* TaIr2B2 [Cc]: r2SCAN mass per unit volume 16.97 g/cc, cohesive energy of the solid 7.46 eV atom⁻¹, DOS at E$_F$ 0.35 per eV per atom
* hexagonal NiAl$_3$ [P$\bar{6}$m2, hexagonal], keeping the AgAl$_3$ lattice: LDA (remark: doubtful) mean density of states in a window of roughly ±0.2 eV centred on E$_F$ 0.587 states/eV per atom, average electron speed at the Fermi level 5.772 10⁵ m/s
* rhombohedral U$_2$PS [R$\bar{3}$m, rhombohedral]: r2SCAN mass per unit volume 9.95 g/cc, energy relative to competing phases -7 meV per atom, cohesive energy of the solid 5.90 eV atom⁻¹, DOS at E$_F$ 0.64 per eV per atom
* rhombohedral CaCu$_4$P$_2$ [R$\bar{3}$m, rhombohedral], compare: structure: LDA DFT-LDA atomic volume 13.86 Å³/atom, LDA-calculated formation enthalpy ΔH$_f$ at 0 K -0.470 eV atom⁻¹
* trigonal BaSn$_2$H [P3m1, trigonal]: r2SCAN+rVV10 formation energy -0.44 eV atom⁻¹
* KCuHfSe3 [Cmcm]: HSE06 theoretical VBM–CBM gap 1.12 eV [lab value: KCuHfSe3 (P21/m): band gap 1.3 eV (powder, diffuse reflectance)]
* tetragonal HfGeO$_4$ [I$\bar{4}$m2, tetragonal]: WC isotropic shear modulus μ (Hill approximation) 53.75 GPa, VRH-averaged elastic modulus E 146.3 GPa, elastic stiffness c11 314.5 GPa, elastic stiffness c12 95.55 GPa, elastic stiffness c13 133.3 GPa
* tetragonal MnRu$_2$Ga$_2$Ge$_2$ [I4$_1$, tetragonal]: r2SCAN cell volume per atom 16.7 Å³/atom